CuCoFeO4 (Imma)
functional: r2SCAN+U
average volume per atom: 10.4 Å3/atom

cubic BAs, uniaxially strained by +1.2% along [111]
functional: PET-MAD-S 1.6 (machine-learned potential)
average volume per atom: 13.8 Å3/atom
lab value: unstrained BAs (F-43m): volume = 13.63 Å³/atom (diffraction)

Al3 As1 In1 P2 Sb1 (Pmm2, no. 25)
functional: PET-OMat-S (machine-learned potential)
average volume per atom: 25.0 Å3/atom

Ca1 Hf2 O2 (R-3m, no. 166)
functional: r2SCAN
average volume per atom: 14.5 Å3/atom

olivine-type Ca2SnS4
functional: r2SCAN+rVV10
average volume per atom: 26.4 Å3/atom

Ga1 Ge1 Lu3 (Pmc21, no. 26)
functional: r2SCAN
average volume per atom: 22.7 Å3/atom

C1 Cl1 Sr1 (P-3m1, no. 164)
functional: r2SCAN+rVV10
average volume per atom: 35.3 Å3/atom

Ag1 P1 Rb2 S4 (P-1, no. 2)
functional: r2SCAN+rVV10
average volume per atom: 26.6 Å3/atom

B2 LiAg
functional: WC
average volume per atom: 15.2 Å3/atom
lab value: volume = 15.90 Å³/atom (diffraction)

NaCl-type KI, under 3 GPa
functional: PBE
average volume per atom: 38.4 Å3/atom
lab value: KI (Fm-3m) at ambient pressure: volume = 43.78 Å³/atom (diffraction)

Ag2Hg(CN)2Br2 (P4mm)
functional: r2SCAN+rVV10
average volume per atom: 25.5 Å3/atom

B1 Mn1 W1 (P-62m, no. 189)
functional: r2SCAN
average volume per atom: 10.6 Å3/atom

rock-salt SrSe (Fm-3m, no. 225)
functional: PBEsol
average volume per atom: 29.9 Å3/atom
lab value: volume = 30.23 Å³/atom (diffraction)

melilite-type Ba2FeGe2O7
functional: r2SCAN+U
average volume per atom: 16.6 Å3/atom

cubic TaC
functional: PW91
average volume per atom: 11.3 Å3/atom
lab value: volume = 11.04 Å³/atom (diffraction)

La1 O2 Rb1 (R-3m, no. 166)
functional: LAK
average volume per atom: 20.2 Å3/atom
lab value: volume = 19.82 Å³/atom (diffraction)

Cu1 Na1 S3 Zr1 (Cmcm, no. 63)
functional: r2SCAN
average volume per atom: 19.6 Å3/atom

Cd1 O1 (Fm-3m, no. 225), -0.75% (111) biaxial strain
functional: PBE+D3(BJ)
average volume per atom: 13.3 Å3/atom
lab value: unstrained Cd1 O1 (Fm-3m): volume = 12.94 Å³/atom (diffraction)

Cl1 O1 Sb1 (P21/m, no. 11)
functional: r2SCAN+D4
average volume per atom: 23.0 Å3/atom
lab value: Cl1 O1 Sb1 (P21/c): volume = 22.66 Å³/atom (diffraction)

TlGe3TeBr5 (P3m1)
functional: optB86b-vdW
average volume per atom: 30.2 Å3/atom

C1 I1 N1 (R3m, no. 160)
functional: r2SCAN+D4
average volume per atom: 25.9 Å3/atom

NbRhGe (Pnma)
functional: r2SCAN
average volume per atom: 15.4 Å3/atom

Au1 Hf2 (I4/mmm, no. 139), +1.6% (001) biaxial strain
functional: PBEsol
average volume per atom: 20.0 Å3/atom
lab value: unstrained Au1 Hf2 (I4/mmm): volume = 20.19 Å³/atom (diffraction)

Al1 B4 Hf1 (P6/mmm, no. 191)
functional: r2SCAN
average volume per atom: 9.2 Å3/atom